Simulation summary

AlRuIrO6 in P-31c; r2SCAN; formation energy per atom: -1.57 eV per atom
VZnAlGa in I$\bar{4}$m2, tetragonal, superlattice with a 1 + 1 repeat; MS2 (remark: doubtful: it includes the strain energy of another functional's geometry); formation energy per atom: -0.19 eV per atom
Cu2ZnGeS4 (CZGS) in Pc, No. 7; r2SCAN+rVV10; formation energy per atom: -0.56 eV per atom
LaZn$_2$ in P6/mmm, hexagonal; r2SCAN; formation energy per atom: -0.37 eV per atom; vs experiment: LaZn2 (Imma): formation enthalpy = -101.1 kJ/mol (powder, 298 K, solution calorimetry in liquid tin)
CsUTaS$_6$ in P312, trigonal; r2SCAN+rVV10; formation energy per atom: -1.28 eV per atom
MnNpCl$_5$ in C2/c, monoclinic; r2SCAN+U+rVV10; formation energy per atom: -1.95 eV per atom
Mg$_{10}$TiSnO$_8$(BO$_3$)$_4$ in C2/m, monoclinic; r2SCAN; formation energy per atom: -2.88 eV per atom
RbBaLuSeO6 in F-43m; r2SCAN; formation energy per atom: -2.19 eV per atom